| formula | symmetry | system | method | remark | result | measured |
|---|---|---|---|---|---|---|
| 3R-molybdenum(IV) telluride | No. 160 | (0001) surface, Te-terminated, with Mo beneath | r2SCAN+rVV10 | - | average surface energy 0.19 J/m²; work of cleavage 23.3 meV/Å^2; average tensile surface stress (τ_11 + τ_22)/2 0.1 N/m | - |
| ZrTa3 | No. 65 | - | r2SCAN | - | calculated energy gap 0.0 eV | - |
| chromium(III) tantalate (CrTaO4) | No. 47 | - | HSE06 | - | calculated energy gap 0.0 eV | CrTaO4 (alloy, P42/mnm): band gap 2.82 eV (UV-vis diffuse reflectance) |
| Tl2VO3 | No. 62 | - | Boltzmann equation in the hybrid HSE06 | - | coherence (tunnelling) conductivity normalised to total κ_L at 300 K (HSE06 + BTE) 30.80 %; mean frequency-normalised phonon linewidth at 300 K from HSE06 Boltzmann transport 6.39 % | - |
| cadmium(II) telluride (CdTe) | No. 59 | (001) surface, 13.8 Å thin film | r2SCAN | - | mean nearest-neighbour (NN) spacing 2.778 Å; separation of the film's two opposite outermost atomic planes 9.805 Å; closest atom–atom distance 2.694 Å | - |
| Cs2TlAs | No. 38 | - | r2SCAN + spin-orbit coupling | - | spin-splitting energy ΔE (VB) 82 meV; magnitude of the conduction-band spin splitting 130 meV | - |
| C6NH6Br3 | No. 11 | (001) biaxial strain, ε = -1% | rev-vdW-DF2 | - | calculated energy gap 3.4 eV | - |
| ordered Sn0.25Si0.25Ge0.5 | No. 42 | (010) biaxial strain, ε = +4.5% | r2SCAN | - | density of states N(E) averaged over approximately E_F ± 0.2 eV 0.076 states/eV per atom; strain energy per atom 34.30 meV atom⁻¹; average in-plane stress (tensile positive) 4.424 GPa | - |
| Ag2ZnAlTe4 | C2 | - | HSE06 | - | calculated energy gap 0.0 eV | - |
| LiPaSb2S6 | R3 | - | r2SCAN + spin-orbit coupling | - | r2SCAN+SOC band gap 1.44 eV | - |
| Cd2P3Cl | No. 15 | for T = 300 K | r2SCAN | - | lattice thermal conductivity κ_L of an individual 100 nm crystallite along the a axis 1.3 W/m-K; κ_L along b in a single 100 nm grain 0.98 W/m-K; c-axis lattice thermal conductivity of a single 100 nm grain 1.6 W/m-K | - |
| α-PbO2-type germanium(IV) oxide | No. 60 | fluorine-on-oxygen substitution, in the growth environment that most promotes this defect | r2SCAN with HSE06 band edges | further charges may be stable | defect formation energy at mid-gap -0.56 eV | - |
| CaAuF6 | No. 2 | - | HSE06 | - | calculated direct band gap 2.52 eV; calculated electronic band gap E_g with SOC included 2.46 eV | - |
| chromous fluoride (CrF2) | No. 14 | - | RPBE | - | spin magnetic moment μ_S on the chromium atom 3.03 Bohr magnetons | ordered moment 3.96 μB (for Cr, 4.2 K) |
| C12H19NO7 | No. 4 | - | r2SCAN+rVV10 | - | density-of-states mass of conduction electrons 22 m_0; effective DOS N_c (T = 300 K) 2.6e+21 per cm³; gap to the next-higher conduction band 0.00 eV; hole effective mass 10 m_0; hole DOS mass m_dh 13 m_0; N_V (300 K) 1.2e+21 per cm³ | - |
| VBrCl2 | No. 2 | - | r2SCAN+U+rVV10 | - | E(VB) − E(VB−1) in the spin channel of the valence-band maximum 0.00 eV | - |
| NiGa2S4 | C2/m | - | HSE06 | - | calculated energy gap 1.8 eV | NiGa2S4 (trigonal layered, P-3m1): optical gap 1.5 eV (single crystal, reflectance with Kramers-Kronig analysis) |
| ordered Mg0.5Hg0.5SiP2 | No. 82 | lanthanum-on-mercury substitution, in the growth environment that most promotes this defect | r2SCAN with HSE06 band edges | - | defect formation energy at mid-gap 1.93 eV | - |
| Cs4PbO4 | No. 14 | (100) surface, CsO-terminated, with Cs beneath | r2SCAN+rVV10 | - | surface energy γ 0.4 J/m² | - |
| Li3Pa2PuTe6 | No. 12 | - | r2SCAN+rVV10 | - | E_above_hull 31 meV atom⁻¹; cohesive energy (E_coh) 4.24 eV per atom; ρ 7.17 g/cc | - |
| TaPt2Zn | No. 123 | - | r2SCAN | - | real part of the relative permittivity at 633 nm -2.0; imaginary part of the dielectric function at 633 nm 22 | - |
| Sr2CaZn6 | P6/mmm | - | r2SCAN | - | mean Bader effective charge Q_B of Sr 1.34 e; mean Bader effective charge Q_B of Ca 1.40 e; mean Bader effective charge Q_B of Zn -0.68 e | - |
| Ge7S3Se4 | R3m | - | PBEsol0 | doubtful | calculated energy gap 0.9 eV | - |
| Nb6MnGa | Pm-3 | - | r2SCAN | - | magnetization 0.039 T; spin polarisation at the Fermi level 1 % | - |